First-principles data

Formula, Space group, System, observed, Method, Remark, Highest optical phonon frequency at Γ [cm^-1]
TiSiC2, "P3m1, #156", uniaxial [0001] strain of -1%, -, DFT (PBEsol), without LO-TO splitting, 721
β-Sn, "I4_1/amd, #141", pressure: 1.5 GPa, "Sn (beta-Sn, body-centred tetragonal, I41/amd) at ambient pressure: highest zone-centre phonon = 125.1 cm⁻¹ (300 K, Raman scattering)", DFT (PBEsol), without LO-TO splitting, 139
Mo2CSi, "P-6m2, #187", -, -, DFT (PBEsol), without LO-TO splitting, 609
tetragonal CsHF2, -, -, -, DFT (PBEsol), without LO-TO splitting, 1760